Calculated properties

* Pt3Ge2 [Cmcm]: r2SCAN meta-GGA mean atomic volume 16.2 Å3/atom [lab value: Pt3Ge2 (Pnma): volume = 15.83 Å³/atom (diffraction)]
* MgBe3S3Se [Pmm2]: r2SCAN meta-GGA m$_h$* (harmonic average over directions) 0.631 m0, Voigt–Reuss–Hill shear modulus 45.07 GPa, polycrystalline Young's modulus (Hill) 114.4 GPa, polycrystalline Poisson's ratio ν (Hill average) 0.269, longitudinal wave velocity of the polycrystalline aggregate 7.180 km s⁻¹
* Be$_2$SnGeP$_4$ [I$\bar{4}$, tetragonal], Mn$_{\mathrm{Sn}}$ center, in the growth limit that most favours this defect: r²SCAN with HSE06 band edges E$_f$(q = -1, E$_F$ = E$_{VBM}$) 1.92 eV, E$_f$(q = -2, E$_F$ = E$_{VBM}$) 3.03 eV
* AlSbO$_4$ [Cmmm, orthorhombic]: diffusion Monte Carlo on cohesion (with LDA's fixed nodes, against r²SCAN) diffusion Monte Carlo correction to the cohesive energy 0.06 eV atom⁻¹
* Pb2ZrTiO6 [R3m], W on Pb's site, site 3a at 0 0 0.5: DD-RSH-CAM (4+/3+) transition level above the valence band 2.42 eV, (4+/3+) transition level below the conduction band 1.94 eV
* ScGa$_3$O$_6$ [Ia$\bar{3}$, cubic]: r2SCAN meta-GGA net spin moment 0.00 Bohr magnetons per atom
* AgB$_4$O$_6$F [C2, monoclinic]: r²SCAN+rVV10 phonon contribution to the Helmholtz free energy (T = 50 K) 116 meV atom⁻¹, phonon contribution to the Helmholtz free energy (T = 100 K) 114 meV atom⁻¹, phonon contribution to the Helmholtz free energy (T = 200 K) 106 meV atom⁻¹, phonon contribution to the Helmholtz free energy (T = 298 K) 92 meV atom⁻¹, phonon contribution to the Helmholtz free energy (T = 600 K) 23 meV atom⁻¹, phonon contribution to the Helmholtz free energy (T = 1000 K) -116 meV atom⁻¹
* arsenolite (As$_4$O$_6$) [Fd$\bar{3}$m, cubic]: HSE06+D3 net spin moment 0.00 Bohr magnetons per atom
* MgPd$_{12}$Ga$_3$ [P4/mmm, tetragonal]: r2SCAN meta-GGA Pd 4d PDOS at E$_F$ (states/eV/Pd atom) 0.91, Ga 4s PDOS at E$_F$ (states/eV/Ga atom) 0.21, Ga 4p PDOS at E$_F$ (states/eV/Ga atom) 0.15
* Sr$_2$NF [Fd$\bar{3}$m, cubic], O$_{\mathrm{F}}$ center: r²SCAN with HSE06 band edges (remark: further charges may be stable) E$_{ZPL}$ (electron capture, initial charge 0) 1.69 eV, Franck-Condon shift d$_{FC}$ for capture of an electron by a center of charge 0 0.59 eV, average phonon energy ⟨ħω⟩ for electron trapping at a defect of charge 0 40 meV, lower-bound estimate of the Huang–Rhys parameter S for electron trapping in charge state 0 15.0, classical CC-diagram barrier to nonradiative electron trapping by a defect of charge 0 0.50 eV, PL peak position for radiative electron capture by the 0 charge state 1.09 eV
* AgIr$_2$Cu [P4/mmm, tetragonal]: r2SCAN meta-GGA 300 K lattice-scattering resistivity in the basal plane 19.65 μΩ cm, phonon-induced electrical resistivity in the c direction at 300 K 45.70 μΩ cm, electron-phonon coupling constant λ 0.862, average distance an electron travels between collisions at 300 K 2.700 nm
* orthorhombic CaNb$_2$O$_4$(011) on an orthorhombic MgSiN$_2$(100) substrate: r²SCAN+rVV10 work of separation W$_{sep}$ 2.20 J m-2, shortest distance across the interface 2.02 Å, potential step due to the interface dipole -0.857 eV
* Cu$_2$CdSiS$_4$ [I$\bar{4}$2m, tetragonal]: r²SCANh E$_{form}$ -0.69 eV atom⁻¹
* Rb$_3$Au$_7$ [Cmmm, orthorhombic], holes: r²SCAN + spin-orbit coupling (remark: The undoped crystal's own electrons and holes change the coefficient by 10 μV/K or more up to 10²¹ per cm³ at 300 K, up to 10²¹ at 600 K and up to 10²¹ at 900 K, and the second set's often at heavier doping and lower temperature too. Those values, of which some even have their sign reversed, hang on the overlap, and on giving electrons and holes the same relaxation time. r2SCAN can close a real gap. HSE06 gives these bands no gap) thermopower at 900 K for a doping level of 1e+18 cm⁻³ -2 μV/K, thermopower at 900 K for a doping level of 1e+19 cm⁻³ -2 μV/K, thermopower at 900 K for a doping level of 1e+20 cm⁻³ -2 μV/K, thermopower at 900 K for a doping level of 1e+21 cm⁻³ 1 μV/K
* A-type La$_2$O$_3$, -1% [1$\bar{1}$00] uniaxial strain: DFT (PBEsol) E(ε) − E(0) 0.485 meV atom⁻¹, uniaxial stress σ (positive in tension) -0.978 GPa
* Bi$_{14}$MoO$_{24}$ [P1, triclinic]: HSE06 hybrid DFT theoretical direct band gap 3.86 eV, theoretical E$_g$ (with SOC) 3.47 eV, theoretical lowest direct bandgap including spin-orbit interaction 3.51 eV